Task: estimate the r²SCAN result for α-Cs2MoO4 (Pnma).
Answer: slope of E$_{g}$ versus pressure 20.1 meV/GPa, computed slope of E$_{g}$ versus the natural logarithm of volume -0.44 eV, computed direct band gap deformation potential ∂E$_{g}$,dir/∂ln V -0.48 eV and bulk modulus under hydrostatic loading 21.7 GPa

Q: What does r²SCAN give for Sr$_{2}$Mg$_{3}$Au$_{6}$ (R$\bar{3}$c, no. 167)?
A: The volume-normalised absorption cross-section of a small spherical particle in water over 400–700 nm is 24 μm²/μm³ and the volume-normalised absorption cross-section of a small spherical particle in water over 700–1350 nm is 5.4 μm²/μm³.

Q: What does r2SCAN+D3(BJ) give for C4H3N3 (Pc) (+3% uniaxial strain along [001]) (remark: doubtful)?
A: The hole conductivity effective mass (directional harmonic mean) is 5.177 m₀.

Q: What does r2SCAN+rVV10 give for Zr$_{3}$Se$_{2}$ (I4/mmm, no. 139)?
A: The Re ε$_{r}$ at 633 nm wavelength is 5.5 and the absorptive part ε$_{2}$ of the complex permittivity for 633 nm light is 10.

Q: What does r²SCAN give for Cu2NiSnSe4 (P1)?
A: The Ni–Se nearest-neighbor distance is 2.37 Å, the Cu–Se nearest-neighbor distance is 2.39 Å and the Sn–Se nearest-neighbor distance is 2.59 Å.

Task: estimate the MACE-MPA-0 (machine-learned potential) result for Sr$_{2}$TaNO$_{3}$ (Cmcm, no. 63).
Answer: Voigt–Reuss–Hill shear modulus 63.05 GPa, Hill Young's modulus E$_{H}$ 161.1 GPa, Poisson's ratio (Hill) 0.277, longitudinal sound speed in the polycrystalline material 5.582 km s⁻¹, isotropic aggregate V$_{S}$ 3.099 km s⁻¹ and Debye temperature from elastic constants 415.7 K

Task: estimate the HSE result for the point defect Ce$_\text{Ta}$ in LaTaO$_{4}$ (Cmc2$_{1}$, no. 36) (1/4 substitution) (remark: doubtful: it includes the strain energy of another functional's geometry).
Answer: substitution energy E$_{sub}$ 2.14 eV

Task: estimate the r2SCAN with spin–orbit coupling result for conduction electrons in InTa(PO$_{4}$)$_{2}$ (C2/m, no. 12).
Answer: S (600 K, doping 1e+18 cm⁻³) -708 μV K⁻¹, S (600 K, doping 1e+19 cm⁻³) -510 μV K⁻¹, S (600 K, doping 1e+20 cm⁻³) -314 μV K⁻¹ and S (600 K, doping 1e+21 cm⁻³) -129 μV K⁻¹

Q: What does r2SCAN shifted to the HSE06 gap give for Ca$_{5}$P$_{3}$F (P6$_{3}$/mcm, no. 193)?
A: The computed absorption edge offset above E$_{g}$ is 0.19 eV, the threshold energy for direct absorption of 10 per micrometer is 2.69 eV, the linear absorption coefficient (direct transitions, 589 nm) is 3.5 per μm and the ideal solar cell efficiency η (thickness L = 0.5 μm, direct absorption) is 26.6 %.

Q: What does r2SCAN+U+rVV10 give for MnGaBrCl$_{4}$ (C2/m, no. 12)?
A: The centre of gravity of the occupied Br 4p states with respect to the top of the valence band is -1.32 eV, the 3p-projected electron count per Cl site in the occupied bands is 5.4 and the centre of gravity of the occupied Cl 3p states with respect to the top of the valence band is -2.44 eV.

Q: What does r2SCAN+rVV10 give for In$_{5}$GaO$_{8}$ (F$\bar{4}$3m, no. 216)?
A: The magnetic moment per atom is 0.00 μB per atom.

Task: estimate the r2SCAN+rVV10 result for Ba2SmInTe5 (Cmc21).
Answer: bulk elastic modulus 33 GPa

Task: estimate the HSE06+D3 result for C10H8Br2F2Sb2Pt (P-1) (+1% biaxial strain in the (100) plane).
Answer: distance from C to its farthest first-shell neighbor 1.398 Å and perpendicular strain ε$_{⊥}$ along the (100) normal -0.616 %

Task: estimate the PET-MAD-S 1.6 (machine-learned potential) result for Al$_{5}$AsSb$_{4}$ (R3m, no. 160).
Answer: bulk elastic modulus 54 GPa

Q: What does r2SCAN+rVV10 give for amorphous Ge41Te59 (remark: a learned potential made the glass)?
A: The density ρ is 5.52 g/cc.

Task: estimate the HSE result for interstitial Sr in Sr2VN3 (C2/c) (remark: further charges may be stable).
Answer: (2+/+) level relative to the valence band maximum 2.03 eV and (2+/+) level's depth below the conduction band minimum 0.51 eV

Q: What does r2SCAN-L give for W2SiC (Pmm2) (remark: doubtful: it relaxed to a cell whose proportions differ from the given one's by over 8%)?
A: The mean density of states in a window of roughly ±0.4 eV centred on E$_{F}$ is 0.436 states/eV per atom.

Task: estimate the r²SCAN result for HfPdAs (I4/mmm).
Answer: 5d-projected electron count per Hf site in the occupied bands 3.1, barycentre of the filled part of the Hf 5d band referenced to the Fermi energy -3.24 eV, 4d-projected electron count per Pd site in the occupied bands 9.2, barycentre of the filled part of the Pd 4d band referenced to the Fermi energy -3.51 eV, 4s-projected electron count per As site in the occupied bands 1.5 and barycentre of the filled part of the As 4s band referenced to the Fermi energy -12.54 eV

Task: estimate the r2SCAN+U result for YFeO$_{4}$ (I4$_{1}$/amd, no. 141).
Answer: electron DOS effective mass 3.1 m₀, conduction band effective density of states N$_{c}$ at 300 K 1.4e+20 per cm³, ΔE to next CB (same spin) 0.00 eV, energy of the opposite-spin conduction band minimum above the CBM 0.97 eV, effective mass (holes) 1.1 m₀ and valence-band density-of-states effective mass 0.79 m₀

Task: estimate the r²SCAN result for Pd$_{3}$Ag$_{5}$Au$_{2}$ (P$\bar{1}$, no. 2).
Answer: N(E$_{F}$) including spin-orbit coupling 0.29 per eV per atom

Q: What does r²SCAN give for the (001) surface plane of TaNbO$_{4}$ (P2$_{1}$, no. 4)?
A: The E$_{vac}$ − E$_{VBM}$ is 4.95 eV.

Task: estimate the r²SCAN result for laurionite-type Ba(OH)Cl.
Answer: single-crystal elastic constant C11 77.8 GPa, single-crystal elastic constant C12 28.5 GPa, single-crystal elastic constant C13 27.0 GPa, single-crystal elastic constant C22 66.1 GPa, single-crystal elastic constant C23 49.1 GPa and single-crystal elastic constant C33 44.6 GPa

Q: What does r2SCAN+rVV10 give for CdSbP (C2, no. 5) (absolute temperature 300 K)?
A: The κ$_{ph}$ is 2.6 W m-1 K-1, the lattice thermal conductivity κ$_{l}$ in the absence of isotopic disorder is 2.6 W m-1 K-1, the lattice thermal conductivity κ$_{L}$ for 100 nm grains is 1.5 W m-1 K-1, the lattice component of thermal diffusivity is 1.8 mm²/s, the volumetric heat capacity at constant volume is 1.47 MJ/(m³ K) and the heat-capacity-weighted anharmonic linewidth-to-frequency ratio in percent is 2.1.

Task: estimate the HSE06 with spin–orbit coupling result for electrons in PbV2O6 (C2/m) (remark: The electrons are so heavy that they may hop rather than move in bands, which the calculation assumes).
Answer: S (900 K, doping 1e+18 cm⁻³) -849 μV K⁻¹, S (900 K, doping 1e+19 cm⁻³) -651 μV K⁻¹, S (900 K, doping 1e+20 cm⁻³) -452 μV K⁻¹ and S (900 K, doping 1e+21 cm⁻³) -252 μV K⁻¹

Q: What does r²SCAN give for the (01$\bar{1}$2) surface plane of Nb$_{6}$Zn$_{7}$ (R$\bar{3}$m, no. 166) (terminated by NbZn$_{2}$ over Nb)?
A: The direction-averaged surface stress (tensile positive) is 1.5 N/m.

Task: estimate the r²SCAN result for TaCo$_{2}$B$_{2}$ (I4/mmm, no. 139) (-2.25% biaxial strain parallel to (110)).
Answer: perpendicular strain ε$_{⊥}$ along the (110) normal 1.242 %

Q: What does HSE give for CaNp$_{2}$Cl$_{8}$ (C2/m, no. 12)?
A: The computed E$_{g}$^dir is 3.54 eV.

Task: estimate the the bands' velocities (r2SCAN, with PBEsol's spin-orbit correction) result for Ta$_{3}$SiC$_{2}$ (P6$_{3}$/mmc, no. 194).
Answer: r2SCAN plasma frequency 4.61 eV

Q: What does MACE-MPA-0 (machine-learned potential) give for SnGe$_{3}$O$_{4}$ (P1, no. 1) (remark: doubtful: it includes the strain energy of another functional's geometry)?
A: The mixing energy relative to GeO and SnO in the Pca21 structure is -7.319 meV/atom.

As measured, BaSnO3 (Pm-3m) has a density of 7.24 g/cm³ (cubic, 298 K).
Task: estimate the r²SCAN result for cubic perovskite BaSnO$_{3}$.
Answer: density ρ 7.16 g/cc, energy relative to competing phases -36 meV/atom and E$_{coh}$ 5.23 eV per atom

As measured, Ni2HfAl (Fm-3m) has a formation enthalpy of -232.8 kJ/mol (high-temperature direct synthesis calorimetry).
Task: estimate the r²SCAN result for Ni2HfAl (P63/mmc).
Answer: formation energy -0.65 eV per atom

Task: estimate the GGA-PBEsol result for Sr$_{2}$MgH$_{6}$ (P$\bar{3}$m1, no. 164).
Answer: formation energy -0.49 eV per atom